Formula, Symmetry, System, lab value, Theory, Remark, Highest optical phonon frequency at Γ [cm-1]
SrHe2TiF6, Fm-3m, -, -, DFT (r2SCAN), without LO-TO splitting, 641
ordered Sc0.25In0.25Al0.5N, R-3m, -, -, DFT (PBEsol), without LO-TO splitting, 719
lithium gallium selenide (LiGaSe2), P3m1, -, -, DFT (PBEsol), without LO-TO splitting, 430
Ni2RuTaO6, R3, -, -, PET-OMat-S (machine-learned potential), without LO-TO splitting, 728
δ-AuSn, P6_3/mmc, +3% [1-100] uniaxial strain, -, SevenNet-l3i5 (machine-learned potential), without LO-TO splitting, 109
Zr2Ni2GaBi, I-42d, -, -, DFT (r2SCAN), without LO-TO splitting, 242
aluminum tantalate (AlTaO4), I4_1md, -, -, DFT (r2SCAN), without LO-TO splitting, 891
calcium hexafluorotitanate (CaTiF6), Fm-3m, -, -, r²SCAN+D3(BJ), without LO-TO splitting, 659
boron disulfide (BS2), P2_1/c, -, -, r²SCAN+rVV10, without LO-TO splitting, 1009
beta1-Cu3Al, Fm-3m, -, -, hybrid DFT (HSE06), without LO-TO splitting, 281
LaY2O4I, P4/mmm, on the lattice of LaSb2O4I, -, DFT (PBEsol), without LO-TO splitting, 542
LaNi2Ga, P63/mmc, -, -, SevenNet-l3i5 (machine-learned potential), without LO-TO splitting, 228
Ca3Bi2O7, Cmc21, -, -, DFT (r2SCAN), has imaginary modes; without LO-TO splitting, 510
ordered Y2Hf0.5Zr0.5N3, C2/m, biaxially strained by -2.4% in the (001) plane, -, DFT (PBEsol), without LO-TO splitting, 591
RbNaTiO3, C2/c, -, -, DFT (r2SCAN), without LO-TO splitting, 813
BaAgC2, P4/mmm, -, -, SevenNet-l3i5 (machine-learned potential), without LO-TO splitting, 562
ordered Cd0.625Hg0.125Zn0.25S, P3m1, -, -, PET-OMAD-S (machine-learned potential), without LO-TO splitting, 326
MnTiMoCo, P4mm, -, -, DFT (PBEsol), without LO-TO splitting, 291
Cs2Y2MgCdSe6, Amm2, -, -, DFT (r2SCAN), without LO-TO splitting, 338
Ga5Al2As3Sb4, R3m, -, -, PET-OMAD-S (machine-learned potential), without LO-TO splitting, 352
InGa2BN4, R3m, -, -, DFT (r2SCAN), without LO-TO splitting, 1138
Cs2PdF6, Fm-3m, -, -, DFT (r2SCAN), without LO-TO splitting, 587
BaHfN2O8, C2/m, -, -, SevenNet-0+D3(BJ) (machine-learned potential), without LO-TO splitting, 1088
bromine (Br), R-3m, -, Br (Cmce): highest zone-centre phonon 302 cm⁻¹ (Raman spectroscopy), rVV10, without LO-TO splitting, 244